formula	symmetry	functional	mean atomic volume [Å^3/atom]	lab value
C6H8O4	P1, no. 1	r2SCAN+rVV10	8.5	volume = 9.21 Å³/atom (293 K, diffraction)